Compound	Space group	System	Method	Result	measured
ZnGeTe5	I-4	-	r2SCAN+rVV10	net magnetization 0.0 Bohr magnetons per atom	-
tetragonal YMn4B4	P42/nmc	-	r²SCAN	maximum local magnetic moment 2.36 Bohr magnetons; magnetisation μ<sub>0M</sub> 1.16 T; magnitude of the spin polarization at the Fermi level 29 %; energy of the lowest non-ferromagnetic order relative to the ferromagnetic state 13 meV per magnetic atom	-
La2AlCrO6	R-3	-	r2SCAN+U	maximum local magnetic moment 2.38 Bohr magnetons; magnetisation μ<sub>0M</sub> 0.00 T; energy of the lowest non-ferromagnetic order relative to the ferromagnetic state -5 meV per magnetic atom	-
scheelite scandium vanadate	-	-	r2SCAN, harmonic	lowest zone-centre optical mode frequency calculated with r2SCAN (negative if imaginary) 185 1/cm; r2SCAN wavenumber of the highest optical mode at Γ excluding the non-analytical term 839 1/cm; minimum r2SCAN phonon frequency at cell-doubling zone-boundary points (negative if imaginary) 89 1/cm; largest imaginary phonon frequency (r2SCAN, given as negative, 0 if none) 0 1/cm; maximum phonon energy ħω_max (r²SCAN) 915 1/cm; average phonon frequency (r2SCAN) 402 1/cm	highest zone-centre phonon 826.1 cm⁻¹ (powder, Raman)
cubic BAs	F-43m	at 12 GPa	r²SCAN	average electron effective mass 0.28 m0	-
cubic aluminum nitride	F-43m, No. 216	-	GGA-PBE	Hill-averaged shear modulus G<sub>H</sub> 120.6 GPa; E<sub>VRH</sub> 299.8 GPa; C<sub>11</sub> 283.0 GPa; C<sub>12</sub> 149.8 GPa; C<sub>44</sub> 179.4 GPa; highest zone-center phonon frequency of the computed cell 696.3 1/cm	AlN (P63mc): shear modulus 130.8 GPa, Young's modulus 345 GPa (298 K)
Hf<sub>2</sub>Br<sub>6</sub>Cl	C2, No. 5	gap: HSE06, wavelength: 589, thickness: 500	an independent-particle absorption spectrum (r2SCAN+rVV10, shifted to HSE06's gap)	calculated absorption onset relative to the band gap 0.06 eV; linear absorption coefficient at a wavelength of 589 nm 4.16 per μm; photovoltaic efficiency limit for an absorber thickness of 500 nm 24.1 %; n(589 nm) 2.21; 589 nm birefringence 0.490	-
Sn<sub>2</sub>Sb<sub>2</sub>Te<sub>3</sub>Se<sub>2</sub>	P-3m1, No. 164	-	r2SCAN+rVV10	ρ 6.21 g/cm3; decomposition energy ΔE<sub>d</sub> (compound minus competing phases) 51 meV atom⁻¹; cohesion energy 3.06 eV/atom; total DOS at the Fermi energy 0.04 per eV per atom	-
potassium tetrafluorobromate (KBrF<sub>4</sub>)	I4/mcm, No. 140	-	GGA-PBEsol	calculated E<sub>g</sub>^dir 3.251 eV	-
α-Sn	Fd-3m	+0.8% biaxial strain in the (110) plane	PET-OMat-S (machine-learned potential)	ΔE vs. the undeformed cell 0.932 meV atom⁻¹; ⟨σ<sub>∥</sub>⟩ (tension positive) 0.488 GPa	-
TiFe	Pm-3m, No. 221	-	r²SCAN	logarithmic moment ω<sub>log</sub> of the Eliashberg spectral function at the r2SCAN level 28.7 meV; twice the first moment of the Eliashberg function α²F(ω) 97 meV²	-
PbMgF<sub>6</sub>	R-3, No. 148	-	r2SCAN+U	mean atomic volume 14 Å³ per atom	volume 13.88 Å³/atom (diffraction)
PtAl<sub>5</sub>	P4/mmm, No. 123	-	GGA-PBEsol	lowest optical phonon frequency at Γ (imaginary shown as negative) 62.18 1/cm	-
CaMgOsH6	F-43m	-	HSE	calculated E<sub>g</sub> 4.3 eV	-
IrTeBr	P-3m1, No. 164	-	HSE	calculated E<sub>g</sub> 1.6 eV	-
titanium disulfide (TiS<sub>2</sub>)	P-3m1, No. 164	-	PBE+D3(BJ)	lowest optical phonon frequency at Γ (imaginary shown as negative) 165.3 1/cm	-